Calculations on ordered AlP0.4As0.4Sb0.2 in I-4m2 with LDA (remark: doubtful) yield an electron effective mass of 0.42 m0.
With r²SCAN, we obtain for InAg2PtLa4 in R-3m a density of states at the Fermi level with spin-orbit coupling of 0.70 per eV per atom.
Calculations on cesium hexafluoroaurate (CsAuF6) in R-3 with GGA-PBEsol yield a calculated Eg of 2.4 eV.
With r²SCAN, we obtain for YMg2Al in F-43m a volume-normalized absorption cross section of a small nanosphere in water (400–700 nm) of 12 μm²/μm³ and a volume-normalized absorption cross section of a small nanosphere in water (700–1350 nm) of 6.2 μm²/μm³.
Calculations on Au4La3Si4 in Immm with r²SCAN yield a volume-normalized absorption cross section of a small nanosphere in water (400–700 nm) of 16 μm²/μm³ and a volume-normalized absorption cross section of a small nanosphere in water (700–1350 nm) of 6.8 μm²/μm³.
With r²SCAN, we obtain for GeSi2O6 in C2 a mean atomic volume of 13 Å3/atom.
Calculations on the Mg_Si defect in bridgmanite (magnesium metasilicate) in Pnma with r²SCAN with HSE06 band edges (remark: further charges may be stable) yield a PL FWHM (300 K, electron capture, initial charge -1) of 0.91 eV.
With r²SCAN+U+rVV10, we obtain for N2H8MoF6 in P-3m1 a mean atomic volume of 8 Å3/atom.
Calculations on Ga2Ca in P6_3/mmc with r²SCAN yield a magnitude of CQ(Ga) of 17.6 MHz and a highest zero-field quadrupole resonance frequency of the Ga nuclei of 8.79 MHz. Measurements on it find a quadrupole coupling of 18.3 MHz (for Ga, for ⁶⁹Ga, by nuclear magnetic resonance, on a powder).
With r²SCAN, we obtain for the (001) facet of Cu4KS3 in P4/mmm a surface energy γ of 0.4 J/m².
With r²SCAN, we obtain for RhNb2Si2 in C2/m a density of electronic states at εF of 0.36 per eV per atom.
Calculations on In2GaAs2Sb in P3m1 (+1.6% uniaxial strain along [0001]) with TM yield a near-Fermi-level density of states (DOS, window half-width ≈ 0.2 eV) of 0.058 states/eV per atom, a strain-induced change in total energy of 1.892 meV/atom and a uniaxial tensile stress (negative in compression) of 1.393 GPa.
Calculations on the (112) facet of Pt2DyGe2 in P4/nmm (outermost layer PtGe, subsurface Dy2Pt2Ge2) with r²SCAN yield an E_vac − EF of 4.3 eV.
With r²SCAN, we obtain for IrRuNi2 in Cm a real part of the dielectric function at 633 nm of -29 and an imaginary part of the dielectric function at 633 nm of 40.
Calculations on Sr4HfZr3O12 in P-1 with r²SCAN yield a vibrational free energy at 50 K of 56 meV/atom, a vibrational free energy at 100 K of 54 meV/atom, a vibrational free energy at 200 K of 42 meV/atom, a vibrational free energy at 298 K of 22 meV/atom, a vibrational free energy at 600 K of -77 meV/atom and a vibrational free energy at 1000 K of -265 meV/atom.
Calculations on the SrRuO3(100) [Pnma]/Au(110) [Fm-3m] interface with r²SCAN+rVV10 yield a work of separation W_sep of 1.34 J/m², a minimum atom–atom distance between film and substrate of 2.10 Å and a contact potential across the interface of -0.226 eV.